Calculated properties

α-NiS [P63/mmc] was studied in PET-OMAD-S (machine-learned potential), where its elastic stiffness c44 equals 10.05 GPa, its Poisson's ratio (Voigt–Reuss–Hill average) equals 0.436, its longitudinal wave velocity of the polycrystalline aggregate equals 5.381 km s⁻¹, its speed of sound (shear waves, polycrystal) equals 1.818 km s⁻¹ and its Debye temperature from elastic constants equals 263.6 K. Experimentally, it has a Debye temperature of 373 K (calorimetric, low-temperature heat capacity).
Within PBE, B1 MgS is found to have an elastic stiffness c44 of 54.03 GPa, a Poisson's ratio (Voigt–Reuss–Hill average) of 0.216, a longitudinal wave velocity of the polycrystalline aggregate of 7.402 km s⁻¹, a speed of sound (shear waves, polycrystal) of 4.455 km s⁻¹ and a Debye temperature from elastic constants of 561.2 K.
Within PBEsol, InN (pressure: 3 GPa) is found to have an elastic stiffness c44 of 47.18 GPa, a Poisson's ratio (Voigt–Reuss–Hill average) of 0.342, a longitudinal wave velocity of the polycrystalline aggregate of 5.572 km s⁻¹, a speed of sound (shear waves, polycrystal) of 2.731 km s⁻¹ and a Debye temperature from elastic constants of 369.6 K. Experiment gives InN (P63mc) a C44 of 55 GPa (film, grazing-incidence inelastic x-ray scattering). Experiment gives InN (P63mc) at ambient pressure a Debye temperature of 660 K (298 K).
Within PET-MAD-S 1.6 (machine-learned potential), TaWMoC2 [R3m, #160] is found to have an elastic stiffness c44 of 152.0 GPa, a Poisson's ratio (Voigt–Reuss–Hill average) of 0.295, a longitudinal wave velocity of the polycrystalline aggregate of 5.717 km s⁻¹, a speed of sound (shear waves, polycrystal) of 3.082 km s⁻¹ and a Debye temperature from elastic constants of 447.3 K.
Within LDA, B2 CoAl [Pm-3m] is found to have an elastic stiffness c44 of 157.2 GPa, a Poisson's ratio (Voigt–Reuss–Hill average) of 0.252, a longitudinal wave velocity of the polycrystalline aggregate of 7.559 km s⁻¹, a speed of sound (shear waves, polycrystal) of 4.353 km s⁻¹ and a Debye temperature from elastic constants of 647.8 K. In the lab, it shows a Debye temperature of 630 K (calorimetric, adiabatic low-temperature calorimetry).
Within PBEsol, TaTiMo [I4mm, #107] is found to have an elastic stiffness c44 of -6.95 GPa, an orientationally averaged unscreened plasma frequency of 5.525 eV, a basal-plane Drude plasma energy ħω_p of 6.161 eV, a c-axis Drude plasma frequency of 3.957 eV, a bulk resistivity × MFP, directional mean of 6.283 10⁻¹⁶ Ω m² and a basal-plane ρλ of 5.138 10⁻¹⁶ Ω m².
Within LDA, TiN is found to have an elastic stiffness c44 of 176.5 GPa, a Poisson's ratio (Voigt–Reuss–Hill average) of 0.230, a longitudinal wave velocity of the polycrystalline aggregate of 10.36 km s⁻¹, a speed of sound (shear waves, polycrystal) of 6.136 km s⁻¹ and a Debye temperature from elastic constants of 968.7 K. In experiments on it, the C44 is 170 GPa (cubic), the Poisson's ratio is 0.222 (ceramic, hot isostatically pressed at 180 MPa, about 99.3% dense, vibrating discs), the longitudinal speed of sound is 9.4 km/s (Brillouin scattering), the transverse speed of sound is 5.72 km/s (Brillouin scattering) and the Debye temperature is 636 K (B1, calorimetric, computed per mole of metal atoms only, low-temperature specific heat).
Within r2SCAN, TiC [Fm-3m, #225] (lattice parameters set to ZrC values) is found to have an elastic stiffness c44 of 140.5 GPa, an orientationally averaged unscreened plasma frequency of 3.336 eV, a bulk resistivity × MFP, directional mean of 27.67 10⁻¹⁶ Ω m², a Poisson's ratio (Voigt–Reuss–Hill average) of 0.114, a longitudinal wave velocity of the polycrystalline aggregate of 6.838 km s⁻¹ and a speed of sound (shear waves, polycrystal) of 4.513 km s⁻¹. As measured, unstrained TiC (phase not stated) has a Poisson's ratio of 0.19 (near-stoichiometric).
Within PBEsol, B2 PdBe is found to have an elastic stiffness c44 of 89.58 GPa, a Poisson's ratio (Voigt–Reuss–Hill average) of 0.334, a longitudinal wave velocity of the polycrystalline aggregate of 5.739 km s⁻¹, a speed of sound (shear waves, polycrystal) of 2.865 km s⁻¹ and a Debye temperature from elastic constants of 430.8 K.
Within PET-OMAD-S (machine-learned potential), BPSe4 [I-4] is found to have an elastic stiffness c44 of 27.16 GPa, a Poisson's ratio (Voigt–Reuss–Hill average) of 0.248, a longitudinal wave velocity of the polycrystalline aggregate of 3.385 km s⁻¹, a speed of sound (shear waves, polycrystal) of 1.960 km s⁻¹ and a Debye temperature from elastic constants of 230.5 K.
rocksalt YS [Fm-3m, #225] was studied in PBE, where its elastic stiffness c44 equals 22.96 GPa, its Poisson's ratio (Voigt–Reuss–Hill average) equals 0.300, its longitudinal wave velocity of the polycrystalline aggregate equals 5.666 km s⁻¹, its speed of sound (shear waves, polycrystal) equals 3.028 km s⁻¹ and its Debye temperature from elastic constants equals 364.3 K. Measurements on it find a C44 of 30 GPa, a Poisson's ratio of 0.284 (NaCl type, polycrystal), a longitudinal speed of sound of 5.79 km/s (from the elastic constants, on a single crystal), a transverse speed of sound of 3.18 km/s (from the elastic constants, on a single crystal) and a Debye temperature of 358 K (single crystal, calorimetric, low-temperature specific heat).
Within PBEsol, AlBAs2 [R3m, #160] (under biaxial strain of -1.5% in the (0001) plane) is found to have an elastic stiffness c44 of 50.58 GPa, an E_strained − E_unstrained of 5.149 meV/atom, a mean biaxial stress (tension positive) of -3.068 GPa, a Poisson's ratio (Voigt–Reuss–Hill average) of 0.241, a longitudinal wave velocity of the polycrystalline aggregate of 6.438 km s⁻¹ and a speed of sound (shear waves, polycrystal) of 3.761 km s⁻¹.
NbRuSi [F-43m, #216] was studied in LDA, where its elastic stiffness c44 equals 69.34 GPa, its Poisson's ratio (Voigt–Reuss–Hill average) equals 0.373, its longitudinal wave velocity of the polycrystalline aggregate equals 6.151 km s⁻¹, its speed of sound (shear waves, polycrystal) equals 2.768 km s⁻¹ and its Debye temperature from elastic constants equals 365.6 K.
CaAlSiH [P3m1, #156] was studied in PBEsol, where its elastic stiffness c44 equals 41.62 GPa, its Poisson's ratio (Voigt–Reuss–Hill average) equals 0.207, its longitudinal wave velocity of the polycrystalline aggregate equals 6.832 km s⁻¹, its speed of sound (shear waves, polycrystal) equals 4.154 km s⁻¹ and its Debye temperature from elastic constants equals 534.3 K.
Within PBEsol, Cu2AgSn [P-6m2, #187] is found to have an elastic stiffness c44 of 26.23 GPa, an orientationally averaged unscreened plasma frequency of 8.151 eV, a basal-plane Drude plasma energy ħω_p of 8.253 eV, a c-axis Drude plasma frequency of 7.944 eV, a bulk resistivity × MFP, directional mean of 7.801 10⁻¹⁶ Ω m² and a basal-plane ρλ of 7.850 10⁻¹⁶ Ω m².
Within PBEsol, chalcopyrite AgInTe2 is found to have an elastic stiffness c44 of 20.06 GPa, a Poisson's ratio (Voigt–Reuss–Hill average) of 0.354, a longitudinal wave velocity of the polycrystalline aggregate of 3.253 km s⁻¹, a speed of sound (shear waves, polycrystal) of 1.547 km s⁻¹ and a Debye temperature from elastic constants of 161.6 K. Experiment gives AgInTe2 (I-42d) a longitudinal speed of sound of 3.159 km/s (diamond-like, ceramic, ultrasonic resonance interference), a transverse speed of sound of 1.516 km/s (diamond-like, ceramic, ultrasonic resonance interference) and a Debye temperature of 156 K (calorimetric, low-temperature heat capacity).
Within CHGNet 0.3.0 (machine-learned potential), Ru3Mo [P4/mmm, #123] (lattice parameters set to W3Mo values) is found to have an elastic stiffness c44 of 33.46 GPa, a Poisson's ratio (Voigt–Reuss–Hill average) of 0.463, a longitudinal wave velocity of the polycrystalline aggregate of 4.472 km s⁻¹, a speed of sound (shear waves, polycrystal) of 1.182 km s⁻¹ and a Debye temperature from elastic constants of 158.9 K.
Rb2PtC2 [P-3m1] was studied in PET-OMAD-S (machine-learned potential), where its elastic stiffness c44 equals 5.13 GPa and its Poisson's ratio (Voigt–Reuss–Hill average) equals 0.310.
Within PET-OMat-S (machine-learned potential), IrNi [P4/mmm] (on the lattice of CoNi) is found to have an elastic stiffness c44 of 281.3 GPa, a Poisson's ratio (Voigt–Reuss–Hill average) of 0.326, a longitudinal wave velocity of the polycrystalline aggregate of 6.851 km s⁻¹, a speed of sound (shear waves, polycrystal) of 3.481 km s⁻¹ and a Debye temperature from elastic constants of 525.0 K.
ScInGaN3 [P3m1] was studied in PET-MAD-S 1.6 (machine-learned potential), where its elastic stiffness c44 equals 96.32 GPa, its Poisson's ratio (Voigt–Reuss–Hill average) equals 0.294, its longitudinal wave velocity of the polycrystalline aggregate equals 7.207 km s⁻¹, its speed of sound (shear waves, polycrystal) equals 3.891 km s⁻¹ and its Debye temperature from elastic constants equals 580.6 K.
β-CdIn2Se4 [I-4, #82] was studied in PET-OMAD-S (machine-learned potential), where its elastic stiffness c44 equals 23.17 GPa, its Poisson's ratio (Voigt–Reuss–Hill average) equals 0.262, its longitudinal wave velocity of the polycrystalline aggregate equals 3.001 km s⁻¹, its speed of sound (shear waves, polycrystal) equals 1.704 km s⁻¹ and its Debye temperature from elastic constants equals 185.3 K.
Within MACE-MPA-0 (machine-learned potential), Ru3Ag [P4/mmm, #123] is found to have an elastic stiffness c44 of 83.28 GPa, a Poisson's ratio (Voigt–Reuss–Hill average) of 0.288, a longitudinal wave velocity of the polycrystalline aggregate of 5.066 km s⁻¹, a speed of sound (shear waves, polycrystal) of 2.765 km s⁻¹ and a Debye temperature from elastic constants of 373.8 K.
Within PET-OMAD-S (machine-learned potential), WSiC2 [P-4m2] is found to have an elastic stiffness c44 of 0.64 GPa and a Poisson's ratio (Voigt–Reuss–Hill average) of 0.451.
HfZrGeSi [P4/mmm, #123] was studied in MACE-MPA-0 (machine-learned potential), where its elastic stiffness c44 equals 32.12 GPa, its Poisson's ratio (Voigt–Reuss–Hill average) equals 0.271, its longitudinal wave velocity of the polycrystalline aggregate equals 4.894 km s⁻¹, its speed of sound (shear waves, polycrystal) equals 2.743 km s⁻¹ and its Debye temperature from elastic constants equals 336.6 K.
SiGe [P63mc] (started as P63mc) was studied in Tersoff (force field), where its elastic stiffness c44 equals 51.36 GPa.
Li2AuGa [F-43m, #216] was studied in LDA, where its elastic stiffness c44 equals 63.00 GPa and its Poisson's ratio (Voigt–Reuss–Hill average) equals 0.313.
Within PBE, Hg2Ge [Fm-3m, #225] is found to have an elastic stiffness c44 of 2.54 GPa and a Poisson's ratio (Voigt–Reuss–Hill average) of 0.455.
Within PBEsol, Si2GeSn [P-4m2, #115] (under biaxial strain of -1% in the (001) plane) is found to have an elastic stiffness c44 of 55.72 GPa, an E_strained − E_unstrained of 1.875 meV/atom, a mean biaxial stress (tension positive) of -1.255 GPa, a Poisson's ratio (Voigt–Reuss–Hill average) of 0.241, a longitudinal wave velocity of the polycrystalline aggregate of 5.576 km s⁻¹ and a speed of sound (shear waves, polycrystal) of 3.259 km s⁻¹.
B2 CaCd [Pm-3m] was studied in PBE, where its elastic stiffness c44 equals 28.77 GPa, its orientationally averaged unscreened plasma frequency equals 6.066 eV, its bulk resistivity × MFP, directional mean equals 10.86 10⁻¹⁶ Ω m², its Poisson's ratio (Voigt–Reuss–Hill average) equals 0.255, its longitudinal wave velocity of the polycrystalline aggregate equals 3.576 km s⁻¹ and its speed of sound (shear waves, polycrystal) equals 2.051 km s⁻¹.
RuTaAl2 [I4/mmm, #139] was studied in PET-OMAD-S (machine-learned potential), where its elastic stiffness c44 equals 77.44 GPa, its Poisson's ratio (Voigt–Reuss–Hill average) equals 0.352, its longitudinal wave velocity of the polycrystalline aggregate equals 5.193 km s⁻¹, its speed of sound (shear waves, polycrystal) equals 2.480 km s⁻¹ and its Debye temperature from elastic constants equals 336.2 K.
Within PET-OMAD-S (machine-learned potential), BaAlGeH [P3m1, #156] is found to have an elastic stiffness c44 of 39.45 GPa, a Poisson's ratio (Voigt–Reuss–Hill average) of 0.198, a longitudinal wave velocity of the polycrystalline aggregate of 4.449 km s⁻¹, a speed of sound (shear waves, polycrystal) of 2.729 km s⁻¹ and a Debye temperature from elastic constants of 326.4 K.
Within PET-MAD-S 1.6 (machine-learned potential), TaSiC2 [P3m1, #156] is found to have an elastic stiffness c44 of 71.18 GPa, a Poisson's ratio (Voigt–Reuss–Hill average) of 0.304, a longitudinal wave velocity of the polycrystalline aggregate of 6.551 km s⁻¹, a speed of sound (shear waves, polycrystal) of 3.478 km s⁻¹ and a Debye temperature from elastic constants of 501.2 K.